| compound | space group | system | functional | remark | result | observed |
|---|---|---|---|---|---|---|
| Nb4VRu | P4/mmm | (110) surface, 11.2 Å film | r2SCAN | - | γ_surf 2.47 J/m² | - |
| TlRb3S3 | C2/m | - | r²SCAN+rVV10 | - | ⟨q_Bader⟩(Rb) 0.81 e; ⟨q_Bader⟩(Tl) 0.84 e; ⟨q_Bader⟩(S) -1.09 e | - |
| HgLiRbF6 | P312 | at the lattice parameters of KLiHgF6 | PBEsol | - | softest optical mode frequency at q = 0 (negative if unstable) -96.49 cm^-1 | - |
| HgMgNaSb | F-43m | - | HSEsol | - | calculated energy gap 0.49 eV | - |
| PbZrO3 | P21/c | - | r2SCAN | - | phonon free energy at 50 K 53 meV per atom; phonon free energy at 100 K 50 meV per atom; phonon free energy at 200 K 36 meV per atom; phonon free energy at 298 K 13 meV per atom; phonon free energy at 600 K -94 meV per atom; phonon free energy at 1000 K -293 meV per atom | - |
| 15R-ZnS | - | -3% uniaxial strain parallel to [1-100] | LDA | - | calculated smallest valence-to-conduction band gap at the same k-point 2.341 eV | unstrained ZnS (F-43m): band gap 3.7 eV (295 K, optical transmission) |
| LiHfO5P | C2/c | - | r2SCAN | - | calculated direct band gap 5.56 eV; calculated band gap in the presence of spin-orbit coupling 5.50 eV | - |
| rock-salt KH | - | Cd_{K}, atomic chemical potentials pinned by the products of host decomposition | r²SCAN with HSE06 band edges | further charges may be stable | formation energy in the +1 charge state with the Fermi level at the valence band maximum -0.86 eV; formation energy in the 0 charge state with the Fermi level at the valence band maximum 2.17 eV; formation energy in the -1 charge state with the Fermi level at the valence band maximum 5.08 eV | - |
| Ta3Ti | P4/mmm | - | r2SCAN | - | wavelength of the reflectance dip 530 nm; dip reflectivity R_dip 35 % | - |
| BiFe6La12 | Im-3 | - | r2SCAN | - | density 6.59 g/cm^3 | - |
| YSe2S | Cmcm | - | r²SCAN+rVV10 | - | EFG tensor eigenvalue V_zz for Y 1.36 ×10²¹ V/m²; EFG asymmetry parameter η at the Y site 0.00; EFG tensor eigenvalue V_zz for S -2.81 ×10²¹ V/m²; EFG asymmetry parameter η at the S site 0.03; absolute value of eQV_zz/h at the sulfur nucleus 4.72 MHz; highest zero-field quadrupole resonance frequency of the S nuclei 2.36 MHz | - |
| Ti7Al6 | R-3m | - | r2SCAN | - | stiffness coefficient c11 234 GPa; stiffness coefficient c12 44.3 GPa; stiffness coefficient c13 64.1 GPa; stiffness coefficient c33 215 GPa; stiffness coefficient c44 72.6 GPa; stiffness coefficient c14 0.0 GPa | - |
| Al2HgO4 | I-4 | - | r2SCAN | - | formation energy per atom -2.38 eV per atom | - |
| InPt4Nd | F-43m | - | r2SCAN | - | stiffness coefficient c11 224 GPa; stiffness coefficient c12 143 GPa; stiffness coefficient c44 65.0 GPa | - |
| Ru3In2Sb5 | I-43m | - | r²SCAN+rVV10 | without spin-orbit coupling | calculated energy gap 0.06 eV | - |
| AuCu6Rh | P4/mmm | - | r2SCAN | - | bare plasma frequency ω_pl 5.29 eV; rms band velocity at the Fermi level 5.72 ×10⁵ m/s; ρ·λ 10.9 ×10⁻¹⁶ Ω m²; smallest principal plasma frequency 5.20 eV; Drude plasma energy (maximum over directions) 5.46 eV; product of resistivity and electron mean free path along the most favourable axis 10.0 ×10⁻¹⁶ Ω m² | - |